{"compound": "(11-20) trigonal Al2GaP2As surface", "space_group": "#156", "system": "slab thickness = 7.8 Å", "method": "PBEsol+D3(BJ)", "calculated electronic band gap [eV]": 1.2}
{"compound": "(010) monoclinic PdSeS surface", "space_group": "#14", "system": "slab thickness = 5.7 Å", "measured": "bulk PdSeS (PdS2 type): band gap = 0.65 eV", "method": "DFT-PBEsol", "calculated electronic band gap [eV]": 0.5}
{"compound": "PtP2I2", "space_group": "P21/c", "method": "r2SCAN+rVV10", "calculated electronic band gap [eV]": 1.1}
{"compound": "tetragonal tin(IV) fluoride", "space_group": "#139", "method": "DFT-HSE06", "calculated electronic band gap [eV]": 5.7}
{"compound": "ReBe2", "space_group": "P63/mmc", "method": "DFT-r2SCAN", "calculated electronic band gap [eV]": 0.0}
{"compound": "dolomite CaMgC2O6", "space_group": "R-3", "system": "at 4 GPa", "method": "HSE06@PBE", "calculated electronic band gap [eV]": 7.3}
{"compound": "pyrite-type RuS2", "space_group": "Pa-3", "measured": "band gap = 1.4 eV (laurite, approximate value)", "method": "LAK", "calculated electronic band gap [eV]": 0.8}
{"compound": "hexagonal LiBeSb", "space_group": "#186", "method": "an optimally tuned hybrid with spin-orbit coupling", "calculated electronic band gap [eV]": 1.2}
{"compound": "trigonal silicon carbide", "space_group": "#156", "system": "biaxially strained by +0.75% in the (0001) plane", "measured": "unstrained SiC (4H, P63mc): band gap = 3.3 eV", "method": "PBE+D3(BJ)", "calculated electronic band gap [eV]": 0.9}
{"compound": "H2CdO2", "system": "two-dimensional crystal, -2% in-plane biaxial strain", "method": "PBEsol+SOC", "calculated electronic band gap [eV]": 2.2}
{"compound": "delafossite copper gallium oxide", "system": "biaxially strained by +2% in the (0001) plane", "measured": "unstrained CuGaO2 (R-3m): band gap = 2.55 eV (powder, optical absorption)", "method": "DFT-PBEsol", "calculated electronic band gap [eV]": 0.8}
{"compound": "orthorhombic LaTcO2N", "space_group": "#62", "method": "DFT-r2SCAN", "calculated electronic band gap [eV]": 0.3}